First-principles data

compound & space group & system & method & remark & volume per atom [Å^3/atom] & lab value \\
\hline
strontium magnesium nitride (Sr$_{3}$MgN) & Pm-3m & - & WC & - & 30 & - \\
LuPo & Fm-3m & - & DFT-r2SCAN & doubtful & 30 & volume 29.20 Å³/atom (diffraction) \\
cesium rubidium thallium chloride (Cs$_{2}$RbTlCl$_{4}$) & I4/mmm & +1% uniaxial strain along [001] & SCAN+rVV10 & - & 38 & - \\
Zr-Sc-Co-Ga compound Zr$_{2}$Sc$_{2}$Co$_{3}$Ga & P4mm & 2 + 2 superlattice & SOGGA11 & - & 17 & - \\